First-principles data

crystal & symmetry & case & lab value & theory & remark & result \\
\hline
Pd3SbTe & Pmc21 & - & - & r²SCAN & - & width of hyperbolic range 0.00 eV; mean interband ε2 from 800 to 2500 nm 38 \\
ZrSiTe4 & Cmc2_1, No. 36 & - & - & r2SCAN+rVV10 and r2SCAN & - & largest shear thickness coupling k2 3.4 %; largest clamped film e31f 0.21 C/m²; largest harvesting figure 0.36 GPa \\
LiInF4 (lithium indium fluoride) & Pbcn, No. 60 & - & - & r²SCAN & - & calculated least direct gap 5.18 eV \\
F-43m BN(110) on P-4m2 InGaAs2(100) [zincblende (110)] & - & - & - & r2SCAN+rVV10 & - & work of separation 0.262 J/m²; shortest distance across 3.08 Å; interface dipole -0.0210 eV \\
BaRuPtO6 (barium ruthenium platinum oxide) & P312, No. 149 & - & - & MACE-MPA-0 (machine-learned potential) & - & shear modulus (Hill average) 30.48 GPa; Young's modulus (Hill average) 81.72 GPa; elastic constant C11 160.3 GPa; elastic constant C12 88.72 GPa; elastic constant C13 50.80 GPa; elastic constant C33 103.5 GPa \\
YNiCu2Zn & Imm2 & - & - & r²SCAN & - & permittivity at 633 nm (ε1) -8.7; permittivity at 633 nm (ε2) 16 \\
BaMg2Cu2 & I4/mmm & - & - & PBEsol & - & phonon-limited resistivity at 300 K 16.2 μΩ cm \\
Ru2Sn13 & P-1 & - & - & r²SCAN & - & plasma frequency 3.17 eV; rms Fermi velocity 4.98 ×10⁵ m/s; resistivity times mean free path 26.2 ×10⁻¹⁶ Ω m²; lowest plasma frequency 2.62 eV; highest plasma frequency 3.65 eV; resistivity times mean free path along best axis 20.5 ×10⁻¹⁶ Ω m² \\
Y8IrGa2 intermetallic & C2/m, No. 12 & - & - & r²SCAN & metallic, and in good metals electrons carry most of the heat & bulk over shear modulus 2.12; longitudinal sound speed 4.01 km/s; transverse sound speed 2.16 km/s; mean sound speed 2.41 km/s; Debye temperature 239 K; minimum lattice thermal conductivity 0.52 W/(m K) \\
MgHg2Cd2Te5 (magnesium mercury cadmium telluride) & I-4m2, No. 119 & - & - & r²SCAN & - & density 6.11 g/cm³; energy above competing phases 4 meV/atom; cohesive energy 2.13 eV/atom \\
CdHgZn2Te4 & Pm & +2.4% biaxial strain in the (001) plane & - & GLLB-SC & - & hole mass (harmonic mean over directions) 0.134 m_e \\
Ba2Y2O5 (barium yttrium oxide) & C2/m, No. 12 & - & - & r²SCAN & - & formation energy -3.41 eV/atom \\
ordered Zr0.1875Ti0.8125 & Amm2, No. 38 & - & - & r²SCAN & - & elastic constant (C44) 42.6 GPa; elastic constant (C55) 43.5 GPa; elastic constant (C66) 44.6 GPa \\
SrCa2AgN (strontium calcium silver nitride) & P4/mmm, No. 123 & - & - & r2SCAN+rVV10 & - & nearest neighbours (Ca–N) 2.42 Å; nearest neighbours (Sr–N) 2.62 Å; nearest neighbours (Sr–Ag) 3.42 Å \\
LiOsF6 & R-3 & - & - & r2SCAN and HSE06 & - & strongest infrared line 610 cm-1; strongest infrared line's intensity 838 km/mol; total infrared intensity 2436 km/mol; highest polar longitudinal frequency 700 cm-1 \\
WRu3 intermetallic & Pmmn, No. 59 & - & - & TM & doubtful: it includes the strain energy of another functional's geometry & formation energy -0.04 eV/atom \\
Hg3TeS2 & Cc, No. 9 & free holes & - & r2SCAN with spin–orbit coupling & The undoped crystal's own electrons and holes change the coefficient by 10 μV/K or more up to 10¹⁹ per cm³ at 300 K, up to 10²⁰ at 600 K and up to 10²⁰ at 900 K, and the second set's often at heavier doping and lower temperature too. Those values, of which some even have their sign reversed, hang on the gap, and on giving electrons and holes the same relaxation time. r2SCAN usually makes a gap too narrow & Seebeck coefficient at 600 K (doping 1e+18 per cm³) -54 μV/K; Seebeck coefficient at 600 K (doping 1e+19 per cm³) 0 μV/K; Seebeck coefficient at 600 K (doping 1e+20 per cm³) 183 μV/K; Seebeck coefficient at 600 K (doping 1e+21 per cm³) 89 μV/K \\
Y3Ni2RhIn3 & P-62m & - & - & r²SCAN & - & mean Bader basin volume (Y) 16.1 Å³; mean Bader basin volume (Ni) 22.3 Å³; mean Bader basin volume (Rh) 22.3 Å³; mean Bader basin volume (In) 23.3 Å³ \\
Y2AuGa3 intermetallic & P3m1, No. 156 & - & - & r²SCAN & - & mean Bader charge (Y) 1.66 e; mean Bader charge (Au) -1.61 e; mean Bader charge (Ga) -0.57 e \\
MgZn3STe3 & Amm2, No. 38 & +2% uniaxial strain along [100] & - & GW (G0W0 from PBE) & - & calculated band gap 1.33 eV \\
TiFeSn & Pnma & - & - & r²SCAN & metallic, and in good metals electrons carry most of the heat & bulk over shear modulus 1.76; longitudinal sound speed 4.96 km/s; transverse sound speed 2.82 km/s; mean sound speed 3.13 km/s; Debye temperature 365 K; minimum lattice thermal conductivity 0.90 W/(m K) \\
LiBa5GaN3F5 & Pnma, No. 62 & - & - & r²SCAN & - & quadrupole coupling size (Ga) 83.1 MHz; highest NQR line (Ga) 41.6 MHz \\
Na2UF8 & I4/mmm & - & - & HSE06 & - & calculated smallest direct gap 4.883 eV; hole mass (harmonic mean over directions) 4.234 m_e \\
rutile SnO2 & P4_2/mnm, No. 136 & complex formed by Al replacing Sn and N replacing O & - & PBE0 & Al_Sn–N_O(+3) has rearranged away from the named sites; N_O(+4) may not be converged; the host may rearrange around N_O(+4) & binding energy (positive if they attract) (Al_Sn(-1) + N_O(+4) → Al_Sn–N_O(+3)) 4.01 eV \\
Ba3Ho2P4S16 & Pbcn, No. 60 & - & - & r²SCAN & 4f levels left out & calculated band gap 2.76 eV \\
film of YZn3 on Si (110) & - & - & - & r²SCAN & - & interface energy 0.68 J/m² \\
ZnInAlTeSe3 & P1 & - & - & r2SCAN+rVV10 & - & shear modulus 21.8 GPa; Young's modulus 55.5 GPa; Poisson ratio 0.27; density 5.05 g/cm³; hydrostatic bulk modulus 40.2 GPa; universal anisotropy index 1.2 \\
ordered BaSe1.5S0.5 & P1, No. 1 & - & - & r2SCAN+rVV10 & - & mean Bader basin volume (Ba) 27.6 Å³; mean Bader basin volume (Se) 35.0 Å³; mean Bader basin volume (S) 32.3 Å³ \\
MnFeSi2 (manganese iron silicide) & P2_1, No. 4 & - & - & r²SCAN & - & formation energy -0.29 eV/atom \\
thiospinel MnCr2S4 & - & - & volume 18.45 Å³/atom (diffraction) & rev-vdW-DF2 & - & volume 17.7 Å³/atom \\
C16H38I2N4O2 & P-1, No. 2 & - & - & r2SCAN+rVV10 & - & elastic constant (C11) 22.7 GPa; elastic constant (C12) 8.9 GPa; elastic constant (C13) 10.2 GPa; elastic constant (C22) 23.8 GPa; elastic constant (C23) 9.3 GPa; elastic constant (C33) 19.2 GPa \\
okayamalite (Ca2SiB2O7) & - & - & - & the RPA on formation and cohesion (on r2SCAN's orbitals) & - & cohesive energy by the RPA 6.12 eV per atom; formation energy by the RPA -3.12 eV per atom \\